As measured, SrPt3P (P4/nmm) has a Sommerfeld coefficient of 12.7 mJ/(mol K²) (polycrystal, specific heat). Calculations on tetragonal SrPt$_3$P [I4mm, No. 107] with PBEsol with the coupling to phonons yield a Sommerfeld coefficient γ of 17.30 mJ/(mol K²). Measurements on MoB2 (phase not stated) find a Sommerfeld coefficient of 3.39 mJ/(mol K²). Calculations on beta-MoB$_2$ [R$\bar{3}$m, No. 166] with PBEsol with the coupling to phonons yield a Sommerfeld coefficient γ of 3.06 mJ/(mol K²). Experiment gives CoTe2 (Pnnm) a Sommerfeld coefficient of 12.45 mJ/(mol K²) (below 7 K, from the heat capacity, on a single crystal). With PBEsol with the coupling to phonons, we obtain for CoTe2 [Pnnm] a Sommerfeld coefficient γ of 9.45 mJ/(mol K²). Experiment gives LuH2 (Fm-3m) a Sommerfeld coefficient of 2.1 mJ/(mol K²) (with about 5% of lutetium metal in the powder, below 7 K, from the heat capacity, on cold-pressed powders). Calculations on fluorite-type LuH2 [Fm-3m] with PBEsol with the coupling to phonons yield a Sommerfeld coefficient γ of 1.71 mJ/(mol K²). In experiments on NbN (phase not stated), the Sommerfeld coefficient is 2.6 mJ/(mol K²) (low-temperature specific heat). With PBEsol with the coupling to phonons, we obtain for epsilon-NbN a Sommerfeld coefficient γ of 0.84 mJ/(mol K²). Experimentally, BaPtSb (P-6m2) has a Sommerfeld coefficient of 6.87 mJ/(mol K²) (by heat capacity, on single crystals). Calculations on hexagonal BaPtSb [P$\bar{6}$m2, No. 187] with PBEsol with the coupling to phonons yield a Sommerfeld coefficient γ of 9.11 mJ/(mol K²).